First-principles data

Q: What does HSE06 give for AlTeI (space group P21/m)?
A: The computed bandgap is 2.32 eV.

Q: What does r2SCAN give for WTiN (space group Pmn2₁)?
A: The density of states N(E) averaged over approximately EF ± 0.2 eV is 0.481 states/eV per atom, the GH is 149.2 GPa, the Young's modulus (Voigt–Reuss–Hill average) is 381.2 GPa, the Drude ħω_p (rms average over x, y and z) is 4.736 eV, the directionally averaged resistivity–mean free path product is 10.80 10⁻¹⁶ Ω m² and the polycrystalline Poisson's ratio ν (Hill average) is 0.278.

Task: estimate the r2SCAN result for Cs2Sn2O3 (space group P21).
Answer: magnetic moment 0.00 μB per atom

Q: What does r2SCAN give for Y₄N₂Te₃ (space group C2/m)?
A: The volumetric mass density is 5.36 g/cc and the cohesion energy is 5.44 eV per atom.

Task: estimate the MACE-MPA-0+D3(BJ) (machine-learned potential) result for a sheet of BiScSe₂Te (space group R3m) (N = 2 layers).
Answer: energy of cleavage 0.50 J m⁻²

Q: What does r2SCAN give for Ti3MoSi8 (space group C222)?
A: The modulus of rigidity (G) is 130.7 GPa and the elastic modulus is 310 GPa.

Q: What does r2SCAN+rVV10 give for Sr₂(ClO₄)₄·5H₂O (space group C2)?
A: The volumetric mass density is 2.77 g/cc, the formation energy with respect to competing phases is 61 meV/atom and the cohesion energy is 3.39 eV per atom.

Task: estimate the PBEsol result for Ta2NbCN2 (space group Amm2).
Answer: lowest q = 0 optical phonon frequency ν_opt (minus sign if imaginary) 169.8 1/cm, λep 0.306 and mean free path of electrons at 300 K 9.350 nm

Q: What does LDA give for half-Heusler NbFeBi (space group F4̄3m) (remark: without LO-TO splitting)?
A: The highest optical phonon frequency at Γ is 253 1/cm.

Q: What does PBEsol+DMFT at 600 K give for BaLaCrO₄ (space group I4mm) (double counting: following, kelvin: 600)?
A: The minimum of the magnetic-ion character at the VBM and at the CBM (DMFT, 0 if gapless or if the gap is set by a wide band) is 76 %.

Task: estimate the HSE06 result for NbSbO₄ (space group Cc).
Answer: computed bandgap 3.55 eV
Experiment gives NbSbO4 (Pna21) a band gap of 3.12 eV (powder).

Task: estimate the r2SCAN result for Mg₂ZnF₆ (space group P321).
Answer: computed bandgap 6.30 eV

Q: What does r2SCAN give for LaPtSi₂ (space group Cmcm)?
A: The formation energy is -1.10 eV per atom.

Q: What does r2SCAN+U+rVV10 give for Cs₂CoMoCl₆ (space group P2/c)?
A: The largest atomic magnetic moment is 2.71 μB, the magnetic polarization J is 0.00 T and the ferromagnetic stabilization energy relative to the lowest competing magnetic order is -105 meV per magnetic atom.

Q: What does AM05 give for alpha-Al?
A: The density of states N(E) averaged over approximately EF ± 0.2 eV is 0.389 states/eV per atom, the average Fermi velocity is 14.88 10⁵ m/s, the Drude ħω_p (rms average over x, y and z) is 12.39 eV and the directionally averaged resistivity–mean free path product is 5.077 10⁻¹⁶ Ω m².
Experimentally, Al (Fm-3m) has a plasma energy of 14.8 eV and a product of resistivity and mean free path of 7.6 10⁻¹⁶ Ω m² (single crystal, by Fuchs' model, residual resistivity against thickness).

Task: estimate the r2SCAN+rVV10 result for Sb (space group Imma).
Answer: volumetric mass density 6.64 g/cc, formation energy with respect to competing phases 5 meV/atom, cohesion energy 2.79 eV per atom and DOS at EF 0.08 per eV per atom
As measured, Sb (R-3m) has a cohesive energy of 63.2 kcal/mol, or 2.74 eV per atom (enthalpy of atomization). As measured, Sb (hexagonal, R-3m) has a density of 6.69 g/cm³ (293 K).

Task: estimate the r2SCAN result for Li8N2Se (space group I41md).
Answer: volumetric mass density 2.21 g/cc, formation energy with respect to competing phases -3 meV/atom and cohesion energy 2.96 eV per atom

Q: What does PBEsol give for VO₂F (space group Cc)?
A: The computed bandgap is 1.51 eV.

Task: estimate the PBEsol result for ScNi2Ga (space group Fm-3m).
Answer: density of states N(E) averaged over approximately EF ± 0.2 eV 0.597 states/eV per atom, average Fermi velocity 4.762 10⁵ m/s, GH 54.37 GPa, Young's modulus (Voigt–Reuss–Hill average) 145.3 GPa, elastic stiffness constant C11 193.1 GPa and elastic stiffness constant C12 125.2 GPa

Q: What does r2SCAN+rVV10, for the best-conducting or the mean polarisation give for Rh₃InPb₂ (space group P6̄m2) (wavelength: 633, thickness: 10)?
A: The energy ħω_pl of the lowest plasma resonance (highest-conductivity or mean polarisation) is 11.64 eV.

Q: What does r2SCAN give for Sr₂AgAu (space group Amm2) (wavelength: 633, thickness: 10)?
A: The smallest principal plasma frequency ħω_p is 3.69 eV, the reflectivity at 633 nm is 56 %, the plasmonic quality factor −ε1/ε2 at 633 nm is 0.54, the L* value is 77, the CIE a* is 6 and the CIELAB yellow-blue coordinate b* is 1.

Q: What does r2SCAN+D3(BJ) give for a sheet of ordered GaTe₀.₅Se₀.₅ (bilayer, 180° twist, Te above a hollow site)?
A: The interlayer binding energy of the bilayer is 0.249 J m⁻².

Task: estimate the r2SCAN result for RbPbF₃ (space group Pna2₁).
Answer: atomic volume 20.5 Å^3/atom

Q: What does PBEsol give for ε-Ti₂N (space group P4₂/mnm)?
A: The product of resistivity and electron mean free path along the c direction is 7.423 10⁻¹⁶ Ω m².

Task: estimate the r2SCAN result for MgO (space group F-43m).
Answer: volumetric mass density 2.82 g/cc and cohesion energy 5.10 eV per atom
As measured, MgO (Fm-3m) has a cohesive energy of 1000 kJ/mol (not a direct heat of vaporisation). As measured, MgO (magnesia, Fm-3m) has a density of 3.58 g/cm³.

Q: What does r2SCAN give for Rb3LiSb4O12 (space group P3)?
A: The atomic volume is 16.6 Å^3/atom.

Task: estimate the PBEsol result for Au₂CuIn (space group P6̄m2).
Answer: formation energy 0.03 eV per atom

Task: estimate the LDA result for ordered Hf₀.₅Ti₀.₅C (space group P4/mmm).
Answer: density of states N(E) averaged over approximately EF ± 0.4 eV 0.164 states/eV per atom

Task: estimate the PBEsol result for ordered Si₀.₅Ge₀.₅ (space group P6̄m2) (remark: doubtful: the gap is so narrow that the bands may be inverted).
Answer: reciprocal of the direction-averaged inverse hole effective mass 0.170 m_e

Task: estimate the r2SCAN result for La₂Rh₂Cd (space group P4/mbm).
Answer: volumetric mass density 8.50 g/cc, formation energy with respect to competing phases 51 meV/atom, cohesion energy 4.63 eV per atom and DOS at EF 0.66 per eV per atom

Q: What does PBE give for NbTa₂ (space group P3̄m1)?
A: The density of states N(E) averaged over approximately EF ± 0.2 eV is 1.275 states/eV per atom and the average Fermi velocity is 3.942 10⁵ m/s.

Q: What does r2SCAN give for UAl₃Si (space group Cmmm)?
A: The magnetic moment is 0.00 μB per atom.